Calculated properties

## Cd4Zn3S5Te2 in R3m, at 4.5 GPa
Stillinger-Weber (force field) results
remark: without LO-TO splitting
highest phonon wavenumber at q = 0 (without LO–TO splitting): 475 cm-1

## orthorhombic AuPbBi in Fddd
MACE-MPA-0 (machine-learned potential) results
remark: without LO-TO splitting
highest phonon wavenumber at q = 0 (without LO–TO splitting): 102 cm-1

## tetragonal VPt7Ge2 in I4/mmm
MACE-MPA-0 (machine-learned potential) results
remark: without LO-TO splitting
highest phonon wavenumber at q = 0 (without LO–TO splitting): 235 cm-1

## orthorhombic Ta2Cu in Fmmm
vdW-DF3-opt1 results
remark: without LO-TO splitting
highest phonon wavenumber at q = 0 (without LO–TO splitting): 210 cm-1

## rhombohedral Zn3Ga2Se6 in R3
r²SCAN results
remark: without LO-TO splitting
highest phonon wavenumber at q = 0 (without LO–TO splitting): 249 cm-1

## SrScZn2Ga2 in P-3m1
LDA results
remark: without LO-TO splitting
highest phonon wavenumber at q = 0 (without LO–TO splitting): 242 cm-1

## cubic LiScC in F-43m, +2% uniaxial deformation along [111], cell otherwise fixed
PBEsol results
remark: without LO-TO splitting
highest phonon wavenumber at q = 0 (without LO–TO splitting): 509 cm-1

## orthorhombic BeHgZnSe3 in Imm2
HSE06 results
remark: without LO-TO splitting
highest phonon wavenumber at q = 0 (without LO–TO splitting): 494 cm-1

## rhombohedral CdAlAsTe in R3m
PBEsol results
remark: without LO-TO splitting
highest phonon wavenumber at q = 0 (without LO–TO splitting): 314 cm-1

## monoclinic BaCuPdF6 in C2
r²SCAN results
remark: has imaginary modes; without LO-TO splitting
highest phonon wavenumber at q = 0 (without LO–TO splitting): 446 cm-1

## Ti3Pd in Pm-3n
r²SCAN results
remark: without LO-TO splitting
highest phonon wavenumber at q = 0 (without LO–TO splitting): 292 cm-1

## Ba3NiO4 in R-3c, +2.4% uniaxial strain along [11-20], other dimensions held
rigid-ion Morse (force field) results
remark: without LO-TO splitting
highest phonon wavenumber at q = 0 (without LO–TO splitting): 623 cm-1

## hexagonal Zr5Ga4 in P6_3/mcm
r²SCAN results
remark: has imaginary modes; without LO-TO splitting
highest phonon wavenumber at q = 0 (without LO–TO splitting): 253 cm-1

## La2Pt3Pd4 in Fmmm
PBEsol results
remark: without LO-TO splitting
highest phonon wavenumber at q = 0 (without LO–TO splitting): 233 cm-1

## rhombohedral Ti3MoC4 in R-3m
PBEsol results
remark: without LO-TO splitting
highest phonon wavenumber at q = 0 (without LO–TO splitting): 730 cm-1

## tetragonal LiCu2BiS4 in I-42m, +0.75% (001) biaxial strain
r²SCAN results
remark: without LO-TO splitting
highest phonon wavenumber at q = 0 (without LO–TO splitting): 397 cm-1

## monoclinic bismuth iron oxide in Pm
r2SCAN+U results
remark: without LO-TO splitting
highest phonon wavenumber at q = 0 (without LO–TO splitting): 626 cm-1
measured: BiFeO3 (rhombohedral R3c): highest zone-centre phonon 525 cm⁻¹ (bulk sample, E mode, Raman spectroscopy)

## trigonal Hf2SnSe6 in P-3m1, +0.5% (0001) biaxial strain
r2SCAN+D3(BJ) results
remark: without LO-TO splitting
highest phonon wavenumber at q = 0 (without LO–TO splitting): 263 cm-1

## α-elemental tin in Fd-3m, -1% (110) biaxial strain
r²SCAN results
remark: without LO-TO splitting
highest phonon wavenumber at q = 0 (without LO–TO splitting): 193 cm-1
measured: Sn (alpha-Sn, diamond structure, Fd-3m): highest zone-centre phonon 197 cm⁻¹ (film, Raman spectroscopy)

## tetragonal Al4GaN5 in I-4
PET-MAD-S 1.6 (machine-learned potential) results
remark: without LO-TO splitting
highest phonon wavenumber at q = 0 (without LO–TO splitting): 728 cm-1

## trigonal LaRhSbO6 in P312
r²SCAN results
remark: without LO-TO splitting
highest phonon wavenumber at q = 0 (without LO–TO splitting): 676 cm-1

## hexagonal V4ZnGeC2 in P-6m2
PET-OMAD-S (machine-learned potential) results
remark: without LO-TO splitting
highest phonon wavenumber at q = 0 (without LO–TO splitting): 718 cm-1

## orthorhombic WRu6Al5 in Cmmm
PBEsol results
remark: without LO-TO splitting
highest phonon wavenumber at q = 0 (without LO–TO splitting): 353 cm-1

## monoclinic ScAlN2 in P2/m
PBEsol results
remark: without LO-TO splitting
highest phonon wavenumber at q = 0 (without LO–TO splitting): 751 cm-1